DFT results

Formula; Space group; System; Method; Theoretical band gap [eV]; lab value
trigonal Mo2GaTlO8; P-3m1, No. 164; -; HSE06 hybrid DFT; 5.26; -
cubic ScLaSrSiO6; F-43m, No. 216; -; evGW0; 6.26; -
rhombohedral TaLaCa2O6; R-3, No. 148; keeping the Sr2LaTaO6 lattice; DD-RSH-CAM+SOC; 6.44; -
zinc-blende InP; F-43m; -; HSE06 hybrid DFT; 1.36; band gap 1.34 eV (zincblende, 298 K, direct)
tetragonal InTi2TaB; P4/mmm, No. 123; -; HISS; 0.00; -
triclinic C18H14Br4N2O6; P-1, No. 2; -; HSE06 hybrid DFT; 2.93; -
Ti4WC2N3; R3m; -; GGA-PBEsol; 0.00; -
CaSeO4; I-4; -; DD-PBE0; 9.71; -
CsTe; Pbam; -; DD-r2SCANH; 2.41; -
orthorhombic Pd2Ru3Ta3; Pmmm, No. 47; under biaxial strain of -0.75% in the (100) plane; r2SCAN meta-GGA; 0.00; -
gamma-Ag2WO4; Fd-3m; -; HSE06 hybrid DFT; 3.36; band gap 3.21 eV (powder, diffuse reflectance)
orthorhombic FeCuPb2Sr2O6; Pmc21, No. 26; -; r2SCAN+U; 1.40; -
monoclinic Nb2Cu3K3Se8; C2/c, No. 15; -; HSE06 hybrid DFT; 2.42; -
Hf8Mo3WPb4; I4/mmm; -; r2SCAN meta-GGA; 0.00; -
monoclinic Mo3S4Se2; Cm, No. 8; -; HSE06+D3; 1.51; -
Sr2Ga3Al; Cm; -; HSE06 hybrid DFT; 0.00; -